[PET-OMAD-S (machine-learned potential)] CuInS2 in R-3m, no. 166 (remark: without LO-TO splitting): highest zone-center phonon frequency = 426 cm-1; vs measured: CuInS2 (I-42d): highest zone-centre phonon = 328 cm⁻¹ (infrared spectroscopy)
[DFT-PBEsol] ordered Cd0.5Zn0.5O in R3m, no. 160: lattice constant a = 3.366 Å, lattice constant c = 17.02 Å, density = 6.258 g/cm³, mean distance to the nearest neighbour = 2.018 Å, shortest distance between two atoms = 1.937 Å
[DFT-PBE] As3Cs3Na2Zr in C2/m, no. 12: net magnetic moment = 0.0 μB/atom
[r2SCAN+rVV10] LiSe2Y in P3m1, no. 156: formation energy = -2.0 eV/atom
[DFT-PBE] BOsW2 in P2_12_12_1, no. 19: density = 18.12 g/cm³, cohesive energy = 8.03 eV/atom, states at Fermi level = 0.42 per eV per atom
[DFT-PBE] CoFeNiPt in Pmmm, no. 47, at p = 6 GPa: lattice constant a = 3.604 Å, lattice constant b = 3.621 Å, lattice constant c = 3.708 Å, density = 12.65 g/cm³, mean distance to the nearest neighbour = 2.555 Å, shortest distance from Co to its first shell of neighbours = 2.555 Å
[DFT-r2SCAN] C2LiSi in P-3m1, no. 164: volume = 15 Å³/atom
[SCAN] α-Li2O, at p = 8 GPa: calculated band gap = 5.8 eV; vs measured: Li2O (Fm-3m) at ambient pressure: optical gap = 6.6 eV (optical absorption)
[DFT-r2SCAN] AuCu3-type Ir3U (remark: the magnetic order is undecided): net magnetic moment = 0.1 μB/atom
[DFT-r2SCAN] cubic AgCl6Cs2Sb, +3.6% (111) biaxial strain: mean electron effective mass = 0.37 m_e
[PBEsol+DMFT at 600 K, paramagnetic] CoF6K2Pd in P-1, no. 2, double counting: following, kelvin: 600: paramagnet's gap by DMFT = 4.0 eV, paramagnet's largest lasting local moment along one axis by DMFT = 2.9 μB, largest instantaneous local moment along one axis by DMFT = 2.93 μB
[DFT-PBEsol] NiPt3Si4 in Cmc2_1, no. 36, -2% (001) biaxial strain: density of states within about 0.4 eV of the Fermi level = 0.258 states/eV per atom, energy relative to the unstrained cell = 11.59 meV/atom, mean in-plane stress, positive in tension = -6.782 GPa